DFT results

LiZnN [F-43m], +1% uniaxial strain along [111] by GW (G0W0 from PBEsol) → calculated E_gap 1.44 eV [measured: unstrained LiZnN (F-43m): band gap 1.98 eV (photoacoustic spectroscopy)]
CaPtGa2 [Cmcm], (001) surface, 6.9 Å film by DFT-HSE06 → calculated E_gap 0.00 eV
NbRuAs [F-43m] by DFT-HSE06 → calculated E_gap 1.04 eV
KLaTi2O6 [C2/m] by DFT-HSE06 → calculated E_gap 5.20 eV
CsCuBr3 [I4/mmm] by PBEsol+DMFT → calculated E_gap 0.39 eV [measured: CsCuBr3 (orthorhombic, face-sharing octahedral dimers, C2221): band gap 1.8 eV (powder, 300 K, diffuse reflectance UV-Vis)]
GaAl2B2Sb5 [R3m], ordered R3m structure with 20% unlike-atom pairs by DFT-HSE06 → calculated E_gap 0.17 eV
Rb3LaSm2Te6 [C2/m] by DFT-HSE06 (remark: 4f levels left out) → calculated E_gap 2.02 eV
type-V clathrate Si [P63/mmc] by DFT-HSE06 → calculated E_gap 1.98 eV [measured: Si (cubic, Fd-3m): band gap 1.11 eV]
Be2AlO2N [P-3m1] by DFT-HSE06 → calculated E_gap 6.40 eV
low-temperature phase MnBi by DFT-r2SCAN → calculated E_gap 0.00 eV [measured: band gap 0 eV (low-temperature phase, NiAs type, metallic, no gap)]
Li2ZnGeS4 [Aem2] by DFT-r2SCAN → calculated E_gap 3.08 eV [measured: Li2ZnGeS4 (α, orthorhombic): band gap 4.07 eV]
Cs4LiI5 [R-3m] by DFT-HSE06 → calculated E_gap 4.53 eV
arsenopyrite FeAsS by DFT (LDA) (remark: doubtful: the k-points may have missed a band edge, or a crossing of bands) → calculated E_gap 0.68 eV [measured: band gap 0.78 eV]
CsMoF4 [P2_1/c] by DFT-HSE06 → calculated E_gap 3.65 eV
Mg6Sn2Si [Immm] by DFT-r2SCAN → calculated E_gap 0.29 eV
K2NiF4-type Ca2SiO4 [I4/mmm] by DFT-HSE06 → calculated E_gap 6.15 eV
Y2Se2S [Immm] by r2SCAN+rVV10 → calculated E_gap 1.40 eV
NaLiAl2O4 [P2/m] by DD-RSH-CAM → calculated E_gap 9.77 eV
Co3NiAlSi3 [P1] by DFT-r2SCAN → calculated E_gap 0.00 eV
C16H14IN3S2 [P1], P = 6 GPa by B1WC → calculated E_gap 3.28 eV
Ru3Mo3Ni2 [P4mm] by WC → calculated E_gap 0.00 eV
Cs4BaSr3Bi4 [I-42m], +1.6% isotropic strain within the (001) plane by PBEsol+D3(BJ) → calculated E_gap 0.57 eV
BaTe3 [P-42_1m] by DFT-HSE06 → calculated E_gap 1.54 eV
SiGeC2 [P-4m2] by SCAN+rVV10 → calculated E_gap 1.76 eV